The element Tl has a first ionization potential of 589 kJ/mol. The measured first ionization potential of Pb is 716 kJ/mol. The first ionization potential of Bi is 703 kJ/mol. The element Po has a first ionization potential of 812 kJ/mol. The measured first ionization potential of At is 899 kJ/mol. The element Rn has a first ionization potential of 1037 kJ/mol. For Fr, the first ionization potential is 393 kJ/mol. Ra has a first ionization potential of 509 kJ/mol. The measured first ionization potential of Ac is 519 kJ/mol. What is the first ionization potential of Th? It is 609 kJ/mol.